Calculations on orthorhombic Mg4NiRh [Cmmm, orthorhombic] (-1% biaxial strain in the (010) plane) with HSE06 (remark: without LO-TO splitting) yield a highest phonon wavenumber at q = 0 (without LO–TO splitting) of 321 cm^-1.
With SevenNet-0 (machine-learned potential), we obtain for cubic TaNi7 [Fm-3m, cubic] (remark: without LO-TO splitting) a highest phonon wavenumber at q = 0 (without LO–TO splitting) of 263 cm^-1.
Calculations on trigonal Cs3AgMoWO8 [P3m1, trigonal] with HSE06 (remark: without LO-TO splitting) yield a highest phonon wavenumber at q = 0 (without LO–TO splitting) of 961 cm^-1.
With r2SCAN+D3(BJ)-ATM, we obtain for rhombohedral SrCO3 [R3m, rhombohedral] (remark: without LO-TO splitting) a highest phonon wavenumber at q = 0 (without LO–TO splitting) of 1440 cm^-1. When SrCO3 (Pnma) is measured, the highest zone-centre phonon is 1546 cm⁻¹ (298 K, Raman spectroscopy).
Calculations on triclinic C16H12CoN8 [P-1, triclinic] with r2SCAN+rVV10 (remark: without LO-TO splitting) yield a highest phonon wavenumber at q = 0 (without LO–TO splitting) of 3515 cm^-1.
With PET-OMAD-S (machine-learned potential), we obtain for orthorhombic Y2HfTi3Ir4 [C222, orthorhombic] (-0.8% uniaxial strain along [100]) (remark: without LO-TO splitting) a highest phonon wavenumber at q = 0 (without LO–TO splitting) of 322 cm^-1.
With HSE06, we obtain for trigonal Ga2AlAsSb2 [P3m1, trigonal] (on the lattice of Ga2AlPSb2) (remark: without LO-TO splitting) a highest phonon wavenumber at q = 0 (without LO–TO splitting) of 351 cm^-1.
Calculations on monoclinic CaSb2O4 [C2/m, monoclinic] with r2SCAN+rVV10 (remark: without LO-TO splitting) yield a highest phonon wavenumber at q = 0 (without LO–TO splitting) of 753 cm^-1.
With r²SCAN, we obtain for rhombohedral YAgO2 [R-3m, rhombohedral] (remark: without LO-TO splitting) a highest phonon wavenumber at q = 0 (without LO–TO splitting) of 609 cm^-1.
Calculations on tetragonal Sr2AgAu4Sb3 [P-4m2, tetragonal] with r²SCAN (remark: without LO-TO splitting) yield a highest phonon wavenumber at q = 0 (without LO–TO splitting) of 175 cm^-1.
Calculations on trigonal SnSc4Se7 [P-3m1, trigonal] with r2SCAN+rVV10 (remark: without LO-TO splitting) yield a highest phonon wavenumber at q = 0 (without LO–TO splitting) of 289 cm^-1.
With HSE06, we obtain for Nb3Zn [Pm-3m] (remark: without LO-TO splitting) a highest phonon wavenumber at q = 0 (without LO–TO splitting) of 242 cm^-1.
With r²SCAN, we obtain for tetragonal SrCa2Ti2O7 [I4/mmm, tetragonal] (remark: without LO-TO splitting) a highest phonon wavenumber at q = 0 (without LO–TO splitting) of 710 cm^-1.
With PET-OMat-S (machine-learned potential), we obtain for Ca2Zn3Se3TeS [Cm] (remark: without LO-TO splitting) a highest phonon wavenumber at q = 0 (without LO–TO splitting) of 323 cm^-1.
With PBEsol+D3(BJ), we obtain for CS2 [Pnma] (remark: without LO-TO splitting) a highest phonon wavenumber at q = 0 (without LO–TO splitting) of 1535 cm^-1. Measurements on CS2 (Cmce) find a highest zone-centre phonon of 1530 cm⁻¹ (ATR infrared).
Calculations on cubic GaPd2Cu [Fm-3m, cubic] with HSE06 (remark: without LO-TO splitting) yield a highest phonon wavenumber at q = 0 (without LO–TO splitting) of 200 cm^-1.
Calculations on hexagonal SrCuAs [P63/mmc, hexagonal] with HSE06 (remark: without LO-TO splitting) yield a highest phonon wavenumber at q = 0 (without LO–TO splitting) of 195 cm^-1.
With HSE06, we obtain for Ni3Ag [Pm-3m] (remark: without LO-TO splitting) a highest phonon wavenumber at q = 0 (without LO–TO splitting) of 262 cm^-1.
With PBEsol, we obtain for tetragonal CdPt5P [P4/mmm, tetragonal] (on the lattice of MgPt5P) (remark: without LO-TO splitting) a highest phonon wavenumber at q = 0 (without LO–TO splitting) of 358 cm^-1.
With PBEsol, we obtain for rhombohedral Nb2Mn3Si [R-3m, rhombohedral] (remark: without LO-TO splitting) a highest phonon wavenumber at q = 0 (without LO–TO splitting) of 494 cm^-1.
With PBEsol, we obtain for monoclinic In3Ga2P4Sb [Cm, monoclinic] (+2.25% shear strain between [100] and [010]) (remark: without LO-TO splitting) a highest phonon wavenumber at q = 0 (without LO–TO splitting) of 353 cm^-1.
With BEEF-vdW, we obtain for trigonal Zn2Ga2S5 [P-3m1, trigonal] (remark: without LO-TO splitting) a highest phonon wavenumber at q = 0 (without LO–TO splitting) of 419 cm^-1.
With r²SCAN, we obtain for trigonal CsKPH [P3m1, trigonal] (remark: without LO-TO splitting) a highest phonon wavenumber at q = 0 (without LO–TO splitting) of 2193 cm^-1.
Calculations on Pb2NdAl3O8 [Pn-3m] with r²SCAN (remark: without LO-TO splitting) yield a highest phonon wavenumber at q = 0 (without LO–TO splitting) of 974 cm^-1.